Simulation summary

EuIrIn4 (space group Cmcm) | DFT (r2SCAN) | number of 5s electrons per indium atom in filled states 1.1 | mean energy of the filled indium 5s states measured from the Fermi level -5.53 eV | number of 5p electrons per indium atom in filled states 1.9 | mean energy of the filled indium 5p states measured from the Fermi level -3.02 eV
β-yttrium borohydride, point defect Be_B, chemical potentials set by the host's decomposition products | r2SCAN with HSE06 band edges | charge-state +1 formation energy (E_F at the VB maximum) -1.74 eV | charge-state 0 formation energy (E_F at the VB maximum) 2.90 eV | charge-state -1 formation energy (E_F at the VB maximum) 6.06 eV
TiWSi (space group No. 70) | DFT (r2SCAN) | formation energy from the elements -0.51 eV atom⁻¹
film of tetragonal ZnF₂(110) on tetragonal SnO₂(110) | r2SCAN+rVV10 | interfacial work of separation 2.17 J m-2 | shortest interatomic distance across the interface 1.94 angstrom | interfacial dipole energy -0.0470 eV
TiRuAl₂ (space group No. 187) | LAK | average volume per atom 15.6 Å³ per atom
MnNi2Co (space group I4/mmm) | SevenNet-l3i5 (machine-learned potential) | average volume per atom 11.2 Å³ per atom
C₂H₈Li₂N₁₀O₃ (space group No. 2) | r2SCAN+rVV10 shifted to the HSE06 gap | static refractive index n(0) 1.66 | electronic dielectric constant 2.74 | index of refraction at 589 nm 1.68 | static electronic birefringence 0.190 | optical anisotropy Δn (589 nm) 0.202 | constringence 40
amorphous Ta73Ti19Zr8 oxide | r2SCAN+rVV10 (remark: a learned potential made the glass; this method failed its lab check; its conductivities tend to be low) | κ_AF at 300 K 0.716 W/mK | thermal diffusivity (300 K) 0.315 mm²/s
Ca₂N (2L) | r2SCAN+rVV10 | work of adhesion 1.35 J m-2 | tangential stiffness 8.26 GPa/nm | interlayer distance between facing atomic planes 3.73 angstrom
RbVH₂Cl₈ (space group No. 2) | DFT (r2SCAN) | non-SOC r2SCAN band gap 1.07 eV
HfZr₂TiN₂ (space group No. 38), point defect S_N (next to 2 Hf, 2 Ti and 2 Zr), 1 in every 8 substituted | MS1 | density of states within about 0.4 eV of the Fermi energy 0.467 states/eV per atom
K₂Te₃O₇(1-11) surface (space group No. 2) | DFT (r2SCAN) | surface energy γ 0.22 J m-2
AlAs, Fe migration by the interstitial mechanism, zinc-blende, charge +1, unpaired electrons: 3 | hybrid DFT (HSE06) | E_m (3D) 0.63 eV
LuMoO₄Cl (space group No. 2) | DFT (r2SCAN) | energy above hull (E_hull) 0.0 meV/atom | energy of cohesion 5.93 eV atom⁻¹ | D_calc 5.26 g/cc
CaGeTe2 (space group R-3m) | mTASK | m_e* 0.27 mₑ
Nb₈PdGe₂Sb₄ (space group No. 121) | DFT (r2SCAN) | Fermi-level density of states g(E_F) in the presence of SOC 0.52 per eV per atom
Cs₂NaPuBr₅ (space group No. 36) | r2SCAN+U | number of 5p electrons per cesium atom in filled states 6.0 | normalized first moment of the occupied Cs 5p projected density of states about the VBM -10.27 eV | number of 6d electrons per plutonium atom in filled states 1.1 | number of 5f electrons per plutonium atom in filled states 6.0 | normalized first moment of the occupied Pu 5f projected density of states about the VBM -0.41 eV | number of 4p electrons per bromine atom in filled states 5.6
Rh₂IrZn₉ (space group No. 2) | DFT (r2SCAN) | color coordinate L* 78 | a* 0.00 | CIELAB b* 4 | metric chroma C*_ab 4
LiNd₃SiS₇ (space group No. 173) | DFT (r2SCAN) (remark: 4f levels left out) | energy above hull (E_hull) 0.0 meV/atom | D_calc 4.45 g/cc
K2NiF4-type Ba₂ZrO₄ | DFT (r2SCAN) | highest phonon frequency ω_max 777 cm-1 | ω_LO,max at Γ 643 cm-1 | arithmetic mean of the phonon frequencies 252 cm-1 | first-moment Debye temperature 483 K | largest phonon band gap 32 cm-1 | vibrational energy at 0 K 46.8 meV/atom
Ba₆IrO (space group No. 162) | r2SCAN+rVV10 (remark: metallic, and in good metals electrons carry most of the heat) | bulk modulus divided by modulus of rigidity 3.01 | v_l 2.00 km s⁻¹ | shear sound velocity 0.96 km s⁻¹ | average acoustic velocity 1.08 km s⁻¹ | θ_D 89 K | minimal lattice thermal conductivity (k_min) 0.17 W/mK
In₀.₁₇As₀.₂₁Se₀.₅₆S₀.₀₆ glass | r2SCAN+rVV10 (remark: a learned potential made the glass) | optical relative permittivity ε_opt 8.52 | static dielectric constant 20.9
θ-aluminum fluoride | DFT (r2SCAN) | compression modulus 118 GPa [observed: AlF3 (R-3c): bulk modulus = 53.06 GPa (powder, 295 K, diamond-anvil X-ray diffraction)]
SrPd₅In₇ (space group No. 44) | DFT (r2SCAN) | volume-specific absorption cross-section σ_abs/V of a small sphere in H₂O (400–700 nm) 20 μm²/μm³ | volume-specific absorption cross-section σ_abs/V of a small sphere in H₂O (700–1350 nm) 4.2 μm²/μm³
Ti₂ZrVGe₂ (space group No. 115), (001) in-plane biaxial strain of -0.5% | hybrid DFT (HSE06) | average volume per atom 16.6 Å³ per atom
Al–Hf–O glass (25 at.% Al, 12.5 at.% Hf and 62.5 at.% O), point defect Zr_Hf, ⟨…⟩ over sites | hybrid DFT (HSE06) (remark: this method missed its lab check; a learned potential made the glass; only 3 of 6 sites gave a value) | vertical (Franck–Condon) +1 → 0 transition level above the VBM 2.45 eV | E_CBM − ε_vert(+1→0) 3.19 eV
Ca₃Au₅Zn₆ (space group No. 59) | DFT (r2SCAN) | Fermi-level density of states g(E_F) in the presence of SOC 0.37 per eV per atom
La₆RuPd₂ (space group No. 14) | DFT (r2SCAN) | number of 4d electrons per palladium atom in filled states 9.2 | mean energy of the filled palladium 4d states measured from the Fermi level -3.46 eV
NaSnBr3 (space group R3c) | r2SCAN+rVV10 | average volume per atom 32.4 Å³ per atom
SrNiSeO₆ (space group No. 149), P = 4 GPa | DFT (r2SCAN) | static dielectric constant κ 9.9
NaSr₂TcH₆ (space group No. 225) | DFT (r2SCAN) | m_e* 0.95 mₑ
TaAlB (space group No. 63) | DFT-LDA | density of states within about 0.4 eV of the Fermi energy 0.356 states/eV per atom